DFT results

## ordered Mg0.2Cd0.8O (No. 82)
r2SCAN meta-GGA results
mh* (ab plane): 2.3 m0
hole eff. mass (c direction): 2.3 m0

## Ag3O8C2 (No. 14)
r2SCAN meta-GGA results
effective hole mass parallel to b: 1.5 m0
hole effective mass along a direction 17° from [101]: 3.2 m0
hole effective mass along a direction 24° from [10−1]: 17 m0

## Bi2CuO4 (P4/ncc)
r2SCAN meta-GGA results
mh* (ab plane): 3.4 m0
hole eff. mass (c direction): 3.9 m0

## C6H3N2SBr (P-1)
r2SCAN+rVV10 results
hole effective mass along a direction 17° from [01−1]: 2.3 m0
hole effective mass along a direction 12° from [1−1−1]: 7.0 m0
hole effective mass along a direction 14° from [101]: 10 m0

## LaVO4 (P21/c)
r2SCAN meta-GGA results
effective hole mass parallel to b: 3.0 m0
hole effective mass mh* at 6° from the (100) normal: 4.0 m0
hole eff. mass (6° from c): 9.6 m0

## MnPb2I6 (No. 162)
r2SCAN+U+rVV10 results
mh* (ab plane): 0.77 m0
hole eff. mass (c direction): 1.2 m0

## Ca2Ge7O16 (P-4b2)
r2SCAN meta-GGA results
mh* (ab plane): 12 m0
hole eff. mass (c direction): 7.3 m0

## Bi2Te3 (R3m)
r2SCAN+rVV10 results
mh* (ab plane): 0.27 m0
hole eff. mass (c direction): 0.28 m0
expt.: Bi2Te3 (R-3m): hole mass = 0.21 m_e (300 K); Bi2Te3 (rhombohedral, quintuple-layer structure, R-3m): hole mass = 0.08 m_e (in the basal plane, cyclotron resonance)

## Cs2GeI2Br2 (No. 139)
r2SCAN+rVV10 results
mh* (ab plane): 0.082 m0

## Na3MgIr2O6 (C2/m)
r2SCAN meta-GGA results
effective hole mass parallel to b: 8.2 m0
mh* (10° from a): 11 m0
mh at 10° to the (001) plane normal: 42 m0

## CrK4O4 (No. 2)
r2SCAN+U results
hole effective mass at 12° from the b axis: 6.4 m0
hole effective mass mh* at 20° from the (100) normal: 15 m0

## C4H10N4Na2O7 (No. 2)
r2SCAN+rVV10 results
mh* (3° from a): 11 m0